{"compound": "LiLa2Co6", "space_group": "I41/amd", "method": "PBE", "maximum on-site magnetic moment [μB]": 1.32, "magnetisation μ0M [T]": 0.52, "absolute value of the spin polarization at EF [%]": 64, "energy by which FM order is favored over the best competing order [meV per magnetic atom]": 35}
{"compound": "gallium(III) sulfide", "space_group": "R-3c", "experiment": "Ga2S3 (Cc): highest zone-centre phonon 407 cm⁻¹ (powder, Raman scattering)", "method": "PBEsol", "remark": "without LO-TO splitting", "highest-frequency Γ mode without LO–TO splitting [cm^-1]": 363}